With r2SCAN+rVV10 with HSE06 band edges, we obtain for Si on As's site in SrAs [P-62m] (site 2e at 0 0 0.3) a number of unpaired spins in charge state +1 of 2 and a number of unpaired spins in charge state -1 of 0.00. Calculations on Ga4InMg [Immm, no. 71] with r2SCAN yield an Im ε_inter at ħω = 3 eV of 14 and an Im ε_inter at ħω = 5 eV of 2.3. With r2SCAN, we obtain for MgPuF6 [Fm-3m] a magnetic moment on the plutonium atom of 3.50 μB. Calculations on Au5Nb [Cmmm, no. 65] with HSE06 yield a volume per atom of 18 Å^3/atom. Calculations on ordered BaAg4Zn0.5Hg0.5 [P-6m2, no. 187] with PBEsol (remark: without LO-TO splitting) yield a top zone-centre optical mode of 199 cm^-1. Calculations on Sn2Mg3CuS8 [Imm2, no. 44] with r2SCAN yield a shear modulus of elasticity of 22.7 GPa, an elastic modulus of 61.4 GPa, a Poisson's ratio ν of 0.35, a volumetric mass density of 3.60 g/cc, a K of 69.0 GPa and a Ranganathan–Ostoja-Starzewski anisotropy index of 0.47. Calculations on a tetragonal FePd(101) contact to tetragonal GeO2(101) with r2SCAN+rVV10 with HSE06 band edges (remark: this method failed a lab check: a barrier's change between two metals on one substrate) yield an electron injection barrier of 0.990 eV and a hole injection barrier of 2.76 eV. Calculations on SnCo3Mg2 [R-3m, no. 166] with r2SCAN yield a Co-site μ_spin magnitude (incl. SOC) of 1.79 μB and a total spin magnetic moment with spin-orbit coupling of 4.89 μB per formula unit. Calculations on Ti2ZnN [P63/mmc] with r2SCAN yield a Ti root mean square displacement (1D RMSD) at 0 K of 0.038 Å, a Zn root mean square displacement (1D RMSD) at 0 K of 0.049 Å and a N root mean square displacement (1D RMSD) at 0 K of 0.049 Å. With HSE03, we obtain for AgPt2Mg4 [R-3m, no. 166] (-2.4% biaxial strain in the (0001) plane) a calculated E_gap of 0.0 eV. Calculations on calcium gallate [Fd-3m, no. 227] with BEEF-vdW (remark: without LO-TO splitting) yield a top zone-centre optical mode of 668 cm^-1. Calculations on Eu2SiO3Cl2 [I4/m, no. 87] with r2SCAN yield a μ0M of 1.11 T. Calculations on Al5InAs6 [P-31m] with PET-OMAD-S (machine-learned potential) yield an E_form of -0.2 eV atom⁻¹. With HSE06, we obtain for the O_i-C_i complex in silicon (remark: shallow levels aren't counted) a highest thermodynamically stable charge state of 1 e and a lowest stable charge state of 0 e. With r2SCAN, we obtain for La6RuZn5 [Immm] a volume-specific absorption cross-section σ_abs/V of a small sphere in H₂O (400–700 nm) of 17 μm²/μm³ and a volume-specific absorption cross-section σ_abs/V of a small sphere in H₂O (700–1350 nm) of 5.4 μm²/μm³. With r2SCAN+rVV10, we obtain for amorphous Ge–Te–Se (5 at.% Ge, 66 at.% Te and 29 at.% Se) (remark: a learned potential made the glass; its conductivities tend to be high) a Cahill minimum lattice thermal conductivity at room temperature of 0.23 W/(m·K), a high-temperature amorphous limit of thermal conductivity (Cahill–Pohl) of 0.23 W/(m·K), a longitudinal speed of sound of 2.14 km s⁻¹ and a vT of 1.14 km s⁻¹. Calculations on C12H9O3PSe [R3c, no. 161] with r2SCAN+rVV10 yield a Vzz(P) of -1.36 ×10²¹ V/m², a ηQ(P) of 0.00, a Vzz(O) of 13.8 ×10²¹ V/m², a ηQ(O) of 0.09, a magnitude of the O quadrupole coupling constant of 8.53 MHz and a highest O NQR frequency of 2.56 MHz. Calculations on a neutral V_Cl center in actinium oxychloride [P4/nmm, no. 129] (24-atom cell, from the pure elements) with r2SCAN-L yield a formation energy E_f of 4.6 eV. Calculations on Ba3Pt7Sn2 [R-3m] with r2SCAN yield a DOS(EF) (with SOC) of 0.37 per eV per atom. With HSE06 + SOC, we obtain for conduction electrons in SnBa [Cmcm, no. 63] a thermoelectric power at 900 K and a carrier density of 1e+18 cm⁻³ of -12 μV K⁻¹, a thermoelectric power at 900 K and a carrier density of 1e+19 cm⁻³ of -12 μV K⁻¹, a thermoelectric power at 900 K and a carrier density of 1e+20 cm⁻³ of -16 μV K⁻¹ and a thermoelectric power at 900 K and a carrier density of 1e+21 cm⁻³ of -45 μV K⁻¹. With r2SCAN, we obtain for BaCd(SeO4)2 [R-3] a me* (∥ ab) of 0.46 m_0 and an electron m* (∥ c) of 0.55 m_0. With r2SCAN+rVV10, we obtain for AlBiTeCl4 [I-4, no. 82] a Vzz(Bi) of -20.6 ×10²¹ V/m², a ηQ(Bi) of 0.55, a magnitude of the Bi quadrupole coupling constant of 211 MHz, a highest Bi NQR frequency of 34.2 MHz, a Vzz(Al) of -1.03 ×10²¹ V/m² and a ηQ(Al) of 0.71. With r2SCAN, we obtain for AgNa2P2O7 [C2/c, no. 15] (at 300 K) a third- to second-order force ratio F3/F2 in percent at classical thermal displacements of 14, a percentage of the inverse lifetime of heat-carrying phonons due to four-phonon collisions of 25 and a percentage of lattice thermal conductivity from wave-like tunnelling of 24. With r2SCAN and r2SCAN+rVV10, we obtain for Au2SrGeSe2S2 [C2, no. 5] (remark: signs depend on the cell's orientation) an EO coefficient r61 of 3.23 pm/V, an EO coefficient r43 of -2.55 pm/V, an EO coefficient r12 of 1.93 pm/V, an EO coefficient r41 of 1.59 pm/V, an EO coefficient r63 of -1.27 pm/V and an EO coefficient r32 of -1.17 pm/V. Calculations on p-type transport in strontium zinc oxide [Pna21, no. 33] with HSE06 + SOC (remark: The holes are so heavy that they may hop rather than move in bands, which the calculation assumes) yield a thermoelectric power at 900 K and a carrier density of 1e+18 cm⁻³ of 888 μV K⁻¹, a thermoelectric power at 900 K and a carrier density of 1e+19 cm⁻³ of 690 μV K⁻¹, a thermoelectric power at 900 K and a carrier density of 1e+20 cm⁻³ of 491 μV K⁻¹ and a thermoelectric power at 900 K and a carrier density of 1e+21 cm⁻³ of 292 μV K⁻¹. With r2SCAN, we obtain for VCa2O4Cl [Pbcm, no. 57] (at 600 K) a κ_lat of 1.4 W/(m·K), a lattice thermal conductivity without isotope scattering of 1.4 W/(m·K), a lattice thermal conductivity at a grain size of 100 nm of 1.3 W/(m·K), a phonon thermal diffusivity Dph of 0.55 mm²/s, an isochoric volumetric heat capacity of 2.48 MJ/(m³ K) and an anharmonic phonon linewidth as a percentage of phonon frequency (weighted by heat capacity) of 7.2. With r2SCAN+rVV10, we obtain for TlSO2Cl [P21] a Vzz(Cl) of 8.51 ×10²¹ V/m², a ηQ(Cl) of 0.32, a magnitude of the Cl quadrupole coupling constant of 16.8 MHz and a highest Cl NQR frequency of 8.55 MHz. With r2SCAN+U, we obtain for MgCo2V2O8 [C2/m] a shear modulus of elasticity of 63 GPa and an elastic modulus of 163 GPa. Calculations on InBiSb2S3Te3 [Pm] with mTASK (remark: doubtful) yield a me* of 0.27 m_0. With HSE06+D3, we obtain for carbon disulphide [Cmce, no. 64] (at 2 GPa) a lattice parameter a of 5.961 Å, a cell length b of 5.188 Å, a lattice parameter c of 8.881 Å, a volumetric mass density of 1.841 g/cc, an average nearest-neighbor distance ⟨dNN⟩ of 1.540 Å and a minimum distance from S to its nearest neighbors of 1.540 Å. Experiment gives CS2 (Cmce) a = 6.344, b = 5.524, c = 8.997 Å (single crystal, 143 K, single-crystal X-ray diffraction, on the paper's own axes). Experiment gives CS2 (Cmce) at ambient pressure a density of 1.554 g/cm³. Calculations on a neutral Al-on-Fe antisite (next to 2 Al and 12 Fe) in Fe8Al [I4/mmm] (27-atom cell) with HSE06 (remark: doubtful) yield a total magnetic moment per cell of 63.09 μB. Calculations on potassium calcium bromide [Pnma, no. 62] with r2SCAN+rVV10 yield a magnitude of the Ca quadrupole coupling constant of 0.338 MHz and a highest Ca NQR frequency of 0.072 MHz.